| Formula | Symmetry | System | Theory | Remark | Result | experiment |
|---|---|---|---|---|---|---|
| MgHfRhGa | F-43m | - | r²SCAN | - | DOS at EF with SOC 0.50 per eV per atom | - |
| RbYS2 | R-3m | - | r2SCAN+rVV10 and r2SCAN | - | frequency ω of the strongest infrared-active mode 195 cm-1; intensity of the strongest IR band 1221 km/mol; combined IR intensity of all vibrational modes 1511 km/mol; highest polar LO phonon frequency 318 cm-1 | - |
| Pt2CuAl | P4/mmm | - | r²SCAN | - | elastic shear modulus 92.1 GPa; tensile modulus 242 GPa; lateral contraction ratio ν 0.31; mass per unit volume 14.5 g/cc; B 218 GPa; universal anisotropy factor AU 0.52 | - |
| La2Pd2O5 | P4_2/m | Mn_Pd, in the growth environment that most promotes this defect | r2SCAN with HSE06 band edges | - | charge-state 0 formation energy (EF at the VB maximum) 2.37 eV | - |
| EuPdPt | Imma | - | r²SCAN | - | magnetic moment on the europium atom 6.84 μB; magnetic moment on the palladium atom -0.05 μB; magnetic moment on the platinum atom -0.07 μB | - |
| (001) SrCa3Pt surface | Pbcm | - | r²SCAN | - | surface energy γ 0.46 J/m² | - |
| Fm-3m Ag(111) on Pbcn BiVO4(001) | - | - | r2SCAN+rVV10 with HSE06 band edges | this method failed a lab check: a barrier's change between two metals on one substrate | p-type barrier height 3.17 eV | - |
| Mn5SiB2 | I4/mcm | - | r²SCAN | - | magnetization M 1.21 μ_B/atom | saturation moment per atom 0.7664 μB (polycrystal, 5 K, SQUID magnetometry) |
| FePd3Pt2 | Cmmm | - | r²SCAN | - | ħω_p (intraband, unscreened) 5.75 eV; minimum Drude plasma frequency over polarization directions 5.26 eV; LSPR quality factor −ε′/ε″ (λ = 633 nm) 0.61; absorptance averaged over the solar spectrum in the opaque limit 27 %; visible transmittance T_vis at a film thickness of 10 nm 16 %; hyperbolic bandwidth 0.00 eV | - |
| InAl3N4 | Cm | N_i | HSE06 | - | (2+/+) level relative to the valence band maximum 0.29 eV; (2+/+) level's depth below the conduction band minimum 3.21 eV; (+/0) level relative to the valence band maximum 1.67 eV; (+/0) level's depth below the conduction band minimum 1.83 eV; (0/-) level relative to the valence band maximum 2.38 eV; (0/-) level's depth below the conduction band minimum 1.12 eV | - |
| Ag3SbSe4 | I-42m | electron transport | r2SCAN+SOC | The undoped crystal's own electrons and holes change the coefficient by 10 μV/K or more up to 10¹⁸ per cm³ at 300 K, up to 10¹⁹ at 600 K and up to 10²⁰ at 900 K, and the second set's often at heavier doping and lower temperature too. Those values hang on the gap, and on giving electrons and holes the same relaxation time. r2SCAN can close a real gap. HSE06 gives these bands a gap of 0.45 eV | maximum PF/τ at 600 K with a Seebeck coefficient of at least 100 μV/K in magnitude 12 ×10¹⁰ W/(m K² s) | - |
| Sb4SSeTe4 | - | sheet, +2% uniaxial strain along a shortest lattice vector | revTPSS | doubtful | E_vac − E_VBM 5.04 eV | - |
| CaSiGeO5 | C2/c | - | r²SCAN | - | orientationally averaged electronic relative permittivity εr,∞ 3.266; polarization-averaged long-wavelength refractive index 1.807 | - |
| AgAl3As2Se2 | P-4m2 | - | PBEsol | - | elastic-constant Debye temperature TD 282.1 K | - |
| La3BiTe3 | R-3 | - | r2SCAN+rVV10 | - | first-order pressure coefficient of the electronic gap -33.1 meV/GPa; calculated slope of Eg versus the natural logarithm of volume 1.45 eV; calculated rate of change of the minimum vertical gap with the natural logarithm of volume 1.65 eV; B 43.8 GPa | - |
| CaYGaSi | Amm2 | - | r²SCAN | - | V/N 23.7 Å³ per atom | - |